Calculated properties

| formula | space group | case | experiment | functional | remark | result |
|---|---|---|---|---|---|---|
| ZnVP2O7 | P21/c | - | - | r2SCAN+U | - | electron effective mass at 13° from [101̄] 0.49 m0; effective electron mass in the b direction 0.51 m0; electron effective mass at 3° from [101] 0.63 m0 |
| Ba1 Ga4 O7 | P6₃/m, no. 176 | (101̄0) facet, BaGa₂O₄ termination above Ga₄O₆, from the bulk band edges | - | HSE06 | - | surface EA 2.4 eV |
| Ni2SnAs | Pmmn | - | - | r2SCAN | - | average Ni Bader charge -0.12 e; average Sn Bader charge 0.45 e; average As Bader charge -0.21 e |
| SnSeTe | P63mc | - | - | r2SCAN+rVV10 | - | lowest zone-center optical phonon frequency (negative if imaginary) 19.49 cm⁻¹ |
| Hf1 S5 Y2 | Pnma, no. 62 | evaluated at temperature T = 300 K | - | r2SCAN | - | frequency ω at which the normalized cumulative κ_L of 100 nm grains reaches 50% 61 cm⁻¹; frequency ω at which the normalized cumulative κ_L of 100 nm grains reaches 90% 158 cm⁻¹ |
| Cu2 Fe1 O24 P6 V3 | P1, no. 1 | - | - | r2SCAN+U | - | average Cu Bader charge 1.18 e; average Fe Bader charge 2.08 e; average V Bader charge 2.32 e; average P Bader charge 3.90 e; average O Bader charge -1.45 e |
| half-Heusler ScNiSb | F4̄3m, no. 216 | - | - | r2SCAN | - | largest thickness-shear coupling k² 0.0 %; maximum clamped-film piezoelectric constant e_31,f 0.04 C m⁻²; maximum energy harvesting figure of merit 0 GPa |
| Al1 O3 Sc1 | Cmcm, no. 63 | - | - | AFQMC on cohesion (with the RPA's size correction) | - | AFQMC cohesive energy 6.69 eV/atom; proportion of the cohesion energy arising from correlation effects 31 % |
| S2 Zr1 | C2/m, no. 12 | - | S2 Zr1 (phase not stated): band gap 1.7 eV (bulk) | DD-r2SCANH | - | theoretical band gap 1.9 eV |
| SrZrSi3O9 | P-6c2 | - | - | r2SCAN | - | root-mean-square displacement of oxygen along the c axis at 298 K 0.100 Å; rms thermal displacement of O atoms normal to the c axis at 298 K 0.088 Å |
| NbPt6Ag | P4/mmm | - | - | r2SCAN | - | Nb 4d electron count per atom (filled states) 4.0; E_F-referenced center of mass of the occupied Nb 4d partial DOS -3.85 eV; Pt 5d electron count per atom (filled states) 8.9; E_F-referenced center of mass of the occupied Pt 5d partial DOS -3.44 eV; Ag 4d electron count per atom (filled states) 9.8; E_F-referenced center of mass of the occupied Ag 4d partial DOS -4.28 eV |
| B7 Fe3 O14 | Cc, no. 9 | evaluated at temperature T = 600 K | - | r2SCAN+U | - | 100 × F_cubic/F_harmonic at classical thermal displacements 15; percentage contribution of four-phonon processes to the scattering of heat-carrying phonons 5; coherence contribution to lattice thermal conductivity in percent 19 |
| Cd5 Mg1 S2 Te4 | P3m1, no. 156 | - | - | HISS | - | lowest zone-center optical phonon frequency (negative if imaginary) 21.64 cm⁻¹ |
| ordered Mg₀.₁₂₅Zn₀.₈₇₅Se | F4̄3m, no. 216 | - | - | r2SCAN | - | D_calc 5.00 g cm⁻³; ΔE vs. competing phases 8 meV/atom; cohesive energy of the solid 2.93 eV/atom |
| Au2 Ge1 S2 Se2 Sr1 | C2, no. 5 | - | - | r2SCAN+rVV10 | - | nearest-neighbour bond length d(Ge–S) 2.25 Å; nearest-neighbour bond length d(Au–S) 2.33 Å; nearest-neighbour bond length d(Ge–Se) 2.38 Å; nearest-neighbour bond length d(Au–Se) 2.44 Å; nearest-neighbour bond length d(Sr–S) 3.03 Å |
| Cu3 Ga1 In2 Te6 | C2, no. 5 | - | - | r2SCAN | - | phononic thermal conductivity κ_ph parallel to the crystallographic a axis at room temperature from the BTE at the r2SCAN level 6.41 W/m-K; b-axis lattice thermal conductivity at room temperature from the Boltzmann transport equation with r2SCAN 6.39 W/m-K; lattice thermal conductivity along the c axis at room temperature (BTE, r2SCAN) 6.88 W/m-K; phonon MFP at 50% of cumulative κ_L at room temperature from the Boltzmann transport equation with r2SCAN 170.3 nm; directionally averaged lattice thermal conductivity κ_l at room temperature for a monoisotopic composition (Peierls–Boltzmann equation, r2SCAN) 6.64 W/m-K; relative weight of four-phonon processes in the scattering of heat-conducting phonons at room temperature (r2SCAN Boltzmann transport) 14.6 % |
| F1 P1 Si1 | P3m1, no. 156 | - | - | r2SCAN+rVV10 | - | elastic stiffness constant C11 146 GPa; elastic stiffness constant C12 27.6 GPa; elastic stiffness constant C13 5.4 GPa; elastic stiffness constant C33 24.1 GPa; elastic stiffness constant C44 6.4 GPa; elastic stiffness constant C14 1.0 GPa |
| scheelite LiYF₄ | - | - | bulk modulus 81 GPa (Voigt average of ultrasonic elastic constants) | vdW-DF3-opt2 | - | K_0 85 GPa |
| Ba2YCu4O8 | Cmmm | - | - | r2SCAN | may be too low, without LO-TO splitting | maximum phonon frequency 613 cm⁻¹ |
| Mo (110) deposited on tetragonal zirconia-structured ZrO₂ (001) | - | - | - | r2SCAN+rVV10 | this method failed a lab check: a work of adhesion's change between two substrates | work of separation W_sep 2.10 J/m2; metal–substrate work of adhesion W_a (not exceeding 2σ_metal) 2.10 J/m2; Young contact angle θ_Y 112 deg |
| sulvanite Cu3VS4 | P-43m | Cu on V's site, in the growth that favours it most | - | r2SCAN with HSE06 band edges | - | energy of formation for net charge -2 with the electron chemical potential at the VBM 4.43 eV; energy of formation for net charge -3 with the electron chemical potential at the VBM 7.00 eV |
| Fe1 La2 Rh1 Si2 | P4̄m2, no. 115 | - | - | r2SCAN | The state that began with all its spins parallel has lost its moments, and lies 21 meV per spin above this order in r2SCAN, which is far less than parallel spins do in the model. So its spins don't follow the model, and none of these values can be relied on | antiferromagnetic-to-paramagnetic transition temperature 452 K; mean-field estimate of the ordering temperature 655 K; paramagnetic Curie temperature θ_p -339 K; magnon bandwidth W 196 meV; speed of the fastest magnons 80 km/s |
| BaMg4Ag4 | I4/m | - | - | r2SCAN | - | formation energy per atom -0.1 eV/atom |
| Fe1 Ge1 O3 | C2/c, no. 15 | - | - | r2SCAN+U | - | hole eff. mass (c direction) 42 m0 |
| Al2 O7 Sb2 Sr1 | R32, no. 155 | nitrogen-for-oxygen substitution (NO), on the 18f position with (x, y, z) = (-0.0, 0.61, 0.07) | - | r2SCAN with HSE06 band edges | - | (+1/0) level relative to the valence band maximum 0.12 eV; (+1/0) level's depth below the conduction band minimum 4.26 eV; (0/−1) level relative to the valence band maximum 2.04 eV; (0/−1) level's depth below the conduction band minimum 2.33 eV |
| Ni1 O3 Sn1 | R3̄, no. 148 | - | - | Boltzmann equation in r2SCAN+U | without scattering by spins | lattice thermal conductivity anisotropy κ_max/κ_min at room temperature (r2SCAN+U) 1.06; lattice thermal conductivity κ_l along the lowest-conductivity direction, calculated with r²SCAN+U at room temperature 13.69 W/m-K; average lattice thermal conductivity at room temperature from the Boltzmann transport equation with r2SCAN+U 13.98 W/m-K |
| C₈H₈OS | P2₁/c, no. 14 | - | - | r2SCAN+rVV10 | - | formation energy per atom -0.1 eV/atom |
| Au1 La2 P3 Pt4 | P4̄m2, no. 115 | - | - | r2SCAN | - | electric field gradient V_zz at La 2.04 ×10²¹ V/m²; magnitude of the La quadrupole coupling constant 10.2 MHz; maximum lanthanum nuclear quadrupole resonance (NQR) frequency 2.18 MHz |
| Nb2 Pd9 Te1 | P4/mmm, no. 123 | - | - | r2SCAN | - | lightness (L*) 82; CIELAB a* 0.00; b* 3; metric chroma C*_ab 3 |
| Li1 Ta2 | P2₁/m, no. 11 | at 15 GPa | - | r2SCAN | - | cell parameter a 2.624 Å; lattice constant b 4.585 Å; c-axis lattice parameter 7.665 Å; D_calc 13.30 g cm⁻³; mean nearest-neighbour distance 2.624 Å; shortest center-to-vertex distance in the Li coordination polyhedron 2.624 Å |
| Ba11 O24 Os4 | I4₁/a, no. 88 | - | - | r2SCAN | - | m_e* in the ab plane 15 m0; effective electron mass in the c direction 11 m0 |
| Cu7 Ga1 Si2 | I4/mmm, no. 139 | - | - | r2SCAN | - | volume 13 Å3/atom |